First-principles data

According to HSE06+D3(BJ), 1T-vanadium diselenide (uniaxial [0001] strain of -2%) (remark: without LO-TO splitting) has a maximum zone-center phonon frequency (no LO-TO splitting) of 353 cm-1.

Experiment gives SiC (3-layer polytype, F-43m) a highest zone-centre phonon of 795 cm⁻¹ (Raman). According to DFT (PBEsol), SiC [P3m1] (remark: without LO-TO splitting) has a maximum zone-center phonon frequency (no LO-TO splitting) of 922 cm-1.

According to DFT (r2SCAN), tetragonal In₂AlAsSb₂ [I-4m2, tetragonal] (+3% (001) biaxial strain) (remark: without LO-TO splitting) has a maximum zone-center phonon frequency (no LO-TO splitting) of 306 cm-1.

According to r2SCANh, tri-alpha-PbO2-type zinc tantalate (remark: without LO-TO splitting) has a maximum zone-center phonon frequency (no LO-TO splitting) of 910 cm-1.

At the rVV10 level, Pt2S2SeTe [Pm] (+2.25% shear strain between [010] and [100]) (remark: without LO-TO splitting) shows a maximum zone-center phonon frequency (no LO-TO splitting) of 278 cm-1.

At the hybrid DFT (HSE06) level, cubic CsRbSe [F-43m, cubic] (remark: without LO-TO splitting) shows a maximum zone-center phonon frequency (no LO-TO splitting) of 90 cm-1.

At the DFT (r2SCAN) level, orthorhombic VCoAs [Pnma, orthorhombic] (remark: without LO-TO splitting) shows a maximum zone-center phonon frequency (no LO-TO splitting) of 320 cm-1.

At the r2SCAN+U level, Ba3CrSn2O9 [C2/m] (remark: without LO-TO splitting) shows a maximum zone-center phonon frequency (no LO-TO splitting) of 755 cm-1.

According to DFT (r2SCAN), cubic RuGaGe [F-43m, cubic] (remark: without LO-TO splitting) has a maximum zone-center phonon frequency (no LO-TO splitting) of 182 cm-1.

At the MACE-MPA-0+D3(BJ) (machine-learned potential) level, K3ScBr6 [C2/m] (remark: without LO-TO splitting) shows a maximum zone-center phonon frequency (no LO-TO splitting) of 231 cm-1.

According to DFT (PBEsol), Ga3BP4 [P-4m2] (+1.5% biaxial strain in the (001) plane) (remark: without LO-TO splitting) has a maximum zone-center phonon frequency (no LO-TO splitting) of 624 cm-1.

At the DFT (r2SCAN) level, orthorhombic Ag₂PtI₃Br [Amm2, orthorhombic] (remark: without LO-TO splitting) shows a maximum zone-center phonon frequency (no LO-TO splitting) of 226 cm-1.